At the r2SCAN+rVV10 level, TaSnS2 in P63/mmc shows an average volume per atom of 20.7 Å3/atom. In the lab, it shows a volume of 20.49 Å³/atom (diffraction).
According to DFT (r2SCAN), scheelite-type ScVO4 in I41/a has an EFG tensor eigenvalue Vzz for Sc of -0.60 ×10²¹ V/m², a ηQ(Sc) of 0.00, a magnitude of e²qQ/h at the Sc site of 3.19 MHz, a maximum scandium nuclear quadrupole resonance (NQR) frequency of 0.685 MHz, an EFG tensor eigenvalue Vzz for V of 6.66 ×10²¹ V/m² and a ηQ(V) of 0.00.
At the PBEsol+U level, trilayer nickelate Ni3La4O8 (remark: without LO-TO splitting) shows a top zone-centre optical mode of 510 cm^-1.
According to WC, Heusler GaMnCo2 ((001) in-plane biaxial strain of +1.2%) has a total magnetic moment per atom of 1.02 μB/atom. Experimentally, unstrained GaMnCo2 (L21, Fm-3m) has a saturation moment per atom of 1.01 μB (spontaneous magnetisation at 4.2 or 5 K).
At the DFT (r2SCAN) level, Al3K4Si3O12Cl in P-43n shows a modulus of rigidity of 35.5 GPa, an elastic modulus (E) of 92.8 GPa, a lateral contraction ratio ν of 0.31, a D_calc of 2.28 g/cc, a bulk modulus of 80.0 GPa and a universal anisotropy index A^U of 0.19.
At the DFT (r2SCAN) level, Ca2AuZn2 in C2/m shows an average volume per atom of 23.2 Å3/atom.
At the hybrid DFT (HSE06) level, In3AuBa2 in Cm (at a pressure of 8 GPa) shows a lowest optical phonon frequency at Γ (imaginary shown as negative) of 59.38 cm^-1.
According to DFT (r2SCAN), Ba2GeO4 in P21/c (calculated at 300 K) has a κph of 0.97 W/mK, an isotope-pure lattice thermal conductivity (LTC) of 0.97 W/mK, a lattice thermal conductivity κL for 100 nm grains of 0.88 W/mK, a phonon thermal diffusivity of 0.49 mm²/s, a heat capacity at constant volume (Cv) of 2.00 MJ/(m³ K) and a heat-capacity-weighted anharmonic phonon linewidth as a percentage of frequency of 6.0.
According to DFT (LDA), CaBi2S4 in R-3m has a heat of formation of -0.98 eV atom⁻¹.
At the DFT (r2SCAN) level, PtHf2Si3 in Fmmm shows a D_calc of 10.61 g/cc, an average nearest-neighbor distance of 2.477 Å, a cell parameter a of 7.402 Å, a length of lattice vector b of 7.910 Å, a lattice parameter c of 13.61 Å and a mean Pt–neighbor distance (3 nearest neighbors) of 2.282 Å.
At the DFT (r2SCAN) level, the (001) surface of FeIr2 in Immm shows a work function φ of 4.28 eV.
According to hybrid DFT (HSE06), ZnAuZrSc in P4mm has a density of states N(E) averaged over approximately EF ± 0.2 eV of 0.861 states/eV per atom and a Fermi-surface average of vF of 2.586 10⁵ m/s.
According to hybrid DFT (HSE06), Ru2MoHf3 in P4/mmm has a lowest optical phonon frequency at Γ (imaginary shown as negative) of 78.69 cm^-1.
According to r2SCAN with spin–orbit coupling, electrons in Ag2CdGeTeSe3 in Cm (remark: The undoped crystal's own electrons and holes change the coefficient by 10 μV/K or more up to 10¹⁸ per cm³ at 600 K and up to 10¹⁹ at 900 K, and the second set's often at heavier doping and lower temperature too. Those values hang on the gap, and on giving electrons and holes the same relaxation time. r2SCAN usually makes a gap too narrow. HSE06 gives these bands a gap of 0.65 eV) has a peak thermoelectric power factor per relaxation time at 300 K of 0.89 ×10¹⁰ W/(m K² s), a peak thermoelectric power factor per relaxation time at 600 K of 4.8 ×10¹⁰ W/(m K² s) and a peak thermoelectric power factor per relaxation time at 900 K of 12 ×10¹⁰ W/(m K² s).
According to r2SCAN with HSE06 band edges, Al substituting for Si in MgCaSi2O6 in C2/c has an E_ZPL (electron capture, initial charge 0) of 4.82 eV.
At the DFT (r2SCAN) level, KBrF5 in C2/c shows a first-neighbor distance r(Br–F) of 1.87 Å and a first-neighbor distance r(K–F) of 2.75 Å.